DFT results

LDA gives Ge2Pb7C in R3m a density of electronic states g(E) within roughly 0.2 eV on either side of the Fermi level of 0.188 states/eV per atom.
r2SCAN-L gives Ga₄YZn₃ in #123 a density of electronic states g(E) within roughly 0.2 eV on either side of the Fermi level of 0.181 states/eV per atom.
HSE06 gives La₂SiZn in #38 a density of electronic states g(E) within roughly 0.2 eV on either side of the Fermi level of 0.649 states/eV per atom and an average electron speed at the Fermi level of 2.580 10⁵ m/s.
PBEsol predicts that dizirconium carbide in #164 has a density of electronic states g(E) within roughly 0.2 eV on either side of the Fermi level of 0.700 states/eV per atom and an average electron speed at the Fermi level of 2.910 10⁵ m/s.
PBEsol gives MgSn2Se2Te in P3m1 a density of electronic states g(E) within roughly 0.2 eV on either side of the Fermi level of 0.016 states/eV per atom.
r2SCAN predicts that AsBiY₂ in #123 has a density of electronic states g(E) within roughly 0.2 eV on either side of the Fermi level of 0.081 states/eV per atom.
HSE06 predicts that a (100)-oriented surface of AgPd₂Sr₂ in #127 (7.4 Å film) (remark: doubtful) has a density of electronic states g(E) within roughly 0.2 eV on either side of the Fermi level of 0.293 states/eV per atom.
PBEsol predicts that HfS in F-43m has a density of electronic states g(E) within roughly 0.2 eV on either side of the Fermi level of 1.179 states/eV per atom, an average electron speed at the Fermi level of 3.263 10⁵ m/s and an energy difference ΔE with respect to the P6̄m2 phase of 854.4 meV atom⁻¹.
revTPSS gives Mg4RhCu in I422 (+4.5% shear strain between [110] and [001]) a density of electronic states g(E) within roughly 0.2 eV on either side of the Fermi level of 0.253 states/eV per atom.
HISS predicts that a 2D sheet of PbSe₂Sn (two layers, parallel, Pb over Sn) has a density of electronic states g(E) within roughly 0.2 eV on either side of the Fermi level of 0.242 states/eV per atom.
PBEsol+SOC gives CaLaNi4As4 in P4/mmm a density of electronic states g(E) within roughly 0.2 eV on either side of the Fermi level of 0.533 states/eV per atom.
WC predicts that As₂Hg₄Sr in #166 has a density of electronic states g(E) within roughly 0.2 eV on either side of the Fermi level of 0.307 states/eV per atom.
PBEsol gives a (0001)-oriented surface of NpPd₃ in #194 (7.1 Å film) a density of electronic states g(E) within roughly 0.2 eV on either side of the Fermi level of 2.169 states/eV per atom, a spin polarization near EF of 80.80 % and a maximum local spin moment of 3.429 μB.
HSE06 gives TaTi2SiC4 in P3m1 a density of electronic states g(E) within roughly 0.2 eV on either side of the Fermi level of 0.204 states/eV per atom.
PBEsol gives tetracobalt nitride in #221 (-1.5% biaxial strain in the (111) plane) a density of electronic states g(E) within roughly 0.2 eV on either side of the Fermi level of 1.310 states/eV per atom, a spin polarization near EF of -77.08 %, a maximum local spin moment of 1.921 μB, a ΔE vs. the undeformed cell of 5.142 meV atom⁻¹ and a mean in-plane stress (negative in compression) of -5.719 GPa. Measurements on Co4N (Pm-3m) find an ordered moment of 1.43 μB (film, for Co, 300 K, XMCD).
HSE06 gives AuPd₃Zr₄ in #6 a density of electronic states g(E) within roughly 0.2 eV on either side of the Fermi level of 0.677 states/eV per atom.
vdW-DF-cx gives S₂Sn₃Te₄ in #156 a density of electronic states g(E) within roughly 0.2 eV on either side of the Fermi level of 0.310 states/eV per atom.
r2SCAN gives CuFe₂Ni₃ in #123 (-0.75% biaxial strain in the (110) plane) a density of electronic states g(E) within roughly 0.2 eV on either side of the Fermi level of 0.617 states/eV per atom, a spin polarization near EF of -57.14 % and a maximum local spin moment of 2.862 μB.
MVS gives IrPdSi₂ in #26 a density of electronic states g(E) within roughly 0.2 eV on either side of the Fermi level of 0.179 states/eV per atom.
rSCAN gives CuPt₂Si in #123 a density of electronic states g(E) within roughly 0.2 eV on either side of the Fermi level of 0.318 states/eV per atom and an average electron speed at the Fermi level of 6.889 10⁵ m/s.
r2SCAN gives Sr5CaHg4 in P4/mmm a density of electronic states g(E) within roughly 0.2 eV on either side of the Fermi level of 0.724 states/eV per atom.
PBEsol predicts that AgO₄Os in #82 has a density of electronic states g(E) within roughly 0.2 eV on either side of the Fermi level of 0.787 states/eV per atom, a spin polarization near EF of 41.09 %, an elastic tensor component C11 of 23.91 GPa, an elastic tensor component C12 of -3.68 GPa, an elastic tensor component C13 of 2.21 GPa and an elastic tensor component C33 of 1.03 GPa.
HSE06 gives Lu4FeCd3 in P4/mmm a density of electronic states g(E) within roughly 0.2 eV on either side of the Fermi level of 0.458 states/eV per atom.
LDA gives hexagonal ZrO in P-62m (+5.4% shear strain between [0001] and [1-100]) a density of electronic states g(E) within roughly 0.2 eV on either side of the Fermi level of 0.071 states/eV per atom, a ΔE vs. the undeformed cell of 17.01 meV atom⁻¹ and a shearing stress (τ) of 8.129 GPa.
LDA predicts that SrMg2Y in P4/mmm has a density of electronic states g(E) within roughly 0.2 eV on either side of the Fermi level of 1.082 states/eV per atom and an average electron speed at the Fermi level of 2.533 10⁵ m/s.
TM gives rhombohedral LaNiO₃ a density of electronic states g(E) within roughly 0.2 eV on either side of the Fermi level of 0.310 states/eV per atom.
BEEF-vdW predicts that In₂NZr₆ in #123 (-0.5% uniaxial strain along [110]) has a density of electronic states g(E) within roughly 0.2 eV on either side of the Fermi level of 1.017 states/eV per atom.
HSE06 gives AgCu₃In₂Ni₂ in #160 a density of electronic states g(E) within roughly 0.2 eV on either side of the Fermi level of 0.312 states/eV per atom.
r2SCAN gives B₂Ni₂PdRu in #42 (-1.6% biaxial strain in the (010) plane) (remark: doubtful: the average over energy may be far from the value at the Fermi level itself, and can even change the other way) a density of electronic states g(E) within roughly 0.2 eV on either side of the Fermi level of 0.434 states/eV per atom.
PBEsol predicts that IrMn₃ in #139 (-1.2% biaxial strain in the (001) plane) has a density of electronic states g(E) within roughly 0.2 eV on either side of the Fermi level of 1.391 states/eV per atom, a spin polarization near EF of 5.35 %, a maximum local spin moment of 0.467 μB, a ΔE vs. the undeformed cell of 5.148 meV atom⁻¹ and a mean in-plane stress (negative in compression) of -5.867 GPa. Measurements on unstrained IrMn3 (L12 (AuCu3 type), Pm-3m) find an ordered moment of 2.6 μB (for Mn).
r2SCAN+rVV10 gives ordered TiS₁.₅Te₀.₅ in #156 (at 6 GPa) a density of electronic states g(E) within roughly 0.2 eV on either side of the Fermi level of 0.312 states/eV per atom.
LDA gives AsErNi in #216 a density of electronic states g(E) within roughly 0.2 eV on either side of the Fermi level of 3.517 states/eV per atom, an average electron speed at the Fermi level of 0.437 10⁵ m/s, a spin polarization near EF of -94.59 % and a maximum local spin moment of 2.619 μB.